- ZrAl4C4 (P-3m1): r²SCAN volume per atom 11.8 Å³/atom
- Li3As (P63/mmc), +3% uniaxial strain along [0001]: PET-OMat-S (machine-learned potential) volume per atom 16.5 Å³/atom [experiment: unstrained Li3As (P63/mmc): volume = 16.27 Å³/atom (diffraction)]
- GdCo2B2C (I4/mmm): r²SCAN volume per atom 10.8 Å³/atom
- CaUF6 (P21/m): r2SCAN+U volume per atom 12.9 Å³/atom
- TaWMoP3 (P-6): PET-OMAD-S (machine-learned potential) volume per atom 14.6 Å³/atom
- AlB2-type LuB2 (P6/mmm): revPBE+D3(BJ) volume per atom 10.7 Å³/atom [experiment: volume = 11.26 Å³/atom (diffraction)]
- Ba2Lu2O5 (Pmma): HSE volume per atom 17.3 Å³/atom
- Sn3PbSe4 (Pm-3m): GGA-PBE volume per atom 28.3 Å³/atom
- CdGa2S4 (P-4m2): HSE06+D3 volume per atom 22.2 Å³/atom [experiment: CdGa2S4 (I-4): volume = 22.37 Å³/atom (diffraction)]
- BaS2O7 (P-1): r²SCAN volume per atom 18.5 Å³/atom
- K2O (Pnma): HSE06+D3 volume per atom 18.4 Å³/atom [experiment: K2O (Fm-3m): volume = 22.22 Å³/atom (diffraction)]
- CsTlSe (F-43m): HSE volume per atom 53.6 Å³/atom
- TaN (P63/mmc): GGA-PBE volume per atom 10.9 Å³/atom [experiment: volume = 9.89 Å³/atom (diffraction)]
- Rb3Ga4SbBr12 (I23): r2SCAN+rVV10 volume per atom 33.3 Å³/atom
- LiGe2N3 (Cmc21): r2SCAN+rVV10 volume per atom 11.0 Å³/atom
- Cs2TiSn3O9 (P63/m): r2SCANh volume per atom 17.7 Å³/atom
- β-cristobalite SiO2 (I-42d), -1% biaxial strain in the (001) plane: non-SCC DFTB (tight binding) volume per atom 13.9 Å³/atom [experiment: unstrained SiO2 (P3221): volume = 12.57 Å³/atom (diffraction)]
- ordered Sc0.5In0.5N (R3m), +2.25% uniaxial strain along [11-20]: GGA-PBEsol volume per atom 14.8 Å³/atom
- cubic K2SiF6: MACE-MPA-0 (machine-learned potential) volume per atom 16.0 Å³/atom [experiment: volume = 14.47 Å³/atom (diffraction)]
- YPd4AuAl2 (I4/mmm): r²SCAN volume per atom 16.1 Å³/atom
- Rb2Au2Cd (P4/mbm): r²SCAN volume per atom 30.9 Å³/atom
- Sr3Al2Sn2 (Immm): GGA-PBE volume per atom 32.1 Å³/atom [experiment: volume = 31.21 Å³/atom (diffraction)]
- LaCuSe2 (P21/c): r²SCAN volume per atom 23.4 Å³/atom [experiment: volume = 23.06 Å³/atom (diffraction)]
- LiInSe2 (R-3m): r²SCAN volume per atom 21.7 Å³/atom
- Cs2HfF6 (P-3m1): PBE0 volume per atom 20.5 Å³/atom [experiment: volume = 19.65 Å³/atom (diffraction)]
- Nb2ZrC3 (P-3m1): rev-vdW-DF2 volume per atom 11.9 Å³/atom
- BiInSe3 (P21/m): HSE06+D3 volume per atom 25.7 Å³/atom
- SnCl3 (P312): r2SCAN+rVV10 volume per atom 27.0 Å³/atom
- ordered Ta0.5Nb0.5Ru (P4/mmm): r2SCAN+rVV10 volume per atom 15.8 Å³/atom
- AlBN2 (R3m), -0.5% biaxial strain in the (0001) plane: GGA-PBE volume per atom 8.3 Å³/atom
- Ba2Sr2Sn3Si (Imm2): GGA-PBEsol volume per atom 34.1 Å³/atom
- Ti3SnC (Pm-3m): r²SCAN volume per atom 15.1 Å³/atom